According to a learned potential, harmonic, at constant volume, on a structure that the potential relaxed and DFT didn't, orthorhombic La2 Se4 Sn1 [I2$_1$2$_1$2$_1$, #24] has a harmonic heat capacity at 298 K by a learned potential of 170.1 J/(mol K).

At the r2SCAN, harmonic level, stannite-type Cu$_2$HgGeS$_4$ shows a vibrational contribution to the entropy at 298 K using the r²SCAN functional of 270.4 J/(mol K), a lowest cell-doubling phonon frequency (r2SCAN, negative if imaginary) of 36 cm^-1, a highest q = 0 phonon frequency from the analytic part of the r2SCAN dynamical matrix of 373 cm^-1, a mean phonon wavenumber at the r²SCAN level of 192 cm^-1, an E$_{ZPE}$ (r2SCAN) of 35.7 meV per atom and a r2SCAN most negative phonon frequency (0 if no imaginary modes) of 0 cm^-1.

At the harmonic phonons (r2SCAN, with PBE+U's Born charges) level, orthorhombic Cr1 F4 Li1 [Cmmm, #65] shows a ratio of the frequencies just above and just below the lowest phonon gap in r2SCAN (1 for a gapless spectrum) of 1, an E$_{ZPE}$ (r2SCAN) of 61.5 meV per atom, a vibrational contribution to the entropy at 298 K using the r²SCAN functional of 116.4 J/(mol K) and a C$_V$(298 K) from r2SCAN harmonic phonons of 118.8 J/(mol K).

At the PET-OMAD-S (machine-learned potential) level, zinc-blende CdS [F-43m, #216] shows an orientation-averaged linear thermal expansion coefficient α$_L$(300 K) of 3.493 ppm/°C, a Grüneisen parameter at 300 K of 0.406, a constant-pressure heat capacity at 300 K of 46.42 J/(mol K) and a S_298.15 of 72.96 J/(mol K). As measured, CdS (P63mc) has a Grüneisen parameter of 0.61 (298 K) and a heat capacity of 47.3 J/(mol K) (298.15 K, evaluated compilation). As measured, CdS (greenockite, P63mc) has a standard entropy of 70.3 J/(mol K). As measured, CdS (wurtzite, P63mc) has a linear thermal expansion coefficient of 4 10⁻⁶/K.

At the r2SCAN, quasi-harmonic to first order, at constant pressure, with the electrons' part, if any level, hexagonal Al2 Hf3 Ir1 Zr3 [P-62m, #189] shows a r2SCAN isobaric heat capacity at 300 K of 221.4 J/(mol K).

According to PBEsol, quasi-harmonic to first order, at constant pressure, with the electrons' part, if any, tetragonal As4 Ho2 Mg1 Th1 [P4/mmm, #123] has an isobaric heat capacity C$_p$ at 300 K (PBEsol) of 196.0 J/(mol K).

At the GGA-PBEsol level, B1 RbBr shows an orientation-averaged linear thermal expansion coefficient α$_L$(300 K) of 40.05 ppm/°C, a Grüneisen parameter at 300 K of 1.640, a constant-pressure heat capacity at 300 K of 52.32 J/(mol K) and a S_298.15 of 108.30 J/(mol K). In experiments on it, the linear thermal expansion coefficient is 37.43 10⁻⁶/K (NaCl structure, 298 K, X-ray camera), the Grüneisen parameter is 1.45 (rock-salt, single crystal, 270 K, from measured expansion, with interpolated compressibility), the heat capacity is 51.4 J/(mol K) (283 K) and the standard entropy is 108.3 J/(mol K) (298.2 K, heat capacity integration).

According to GGA-PBE, cubic Cd1 O1 [Fm-3m, #225] has an orientation-averaged linear thermal expansion coefficient α$_L$(300 K) of 14.82 ppm/°C, a Grüneisen parameter at 300 K of 2.053, a constant-pressure heat capacity at 300 K of 46.52 J/(mol K) and a S_298.15 of 59.86 J/(mol K). Measurements on it find a linear thermal expansion coefficient of 13.4 10⁻⁶/K (NaCl type, mean coefficient on heating, labelled alpha-1000), a heat capacity of 43.43 J/(mol K) and a standard entropy of 54.8 J/(mol K) (monteponite, 298.15 K).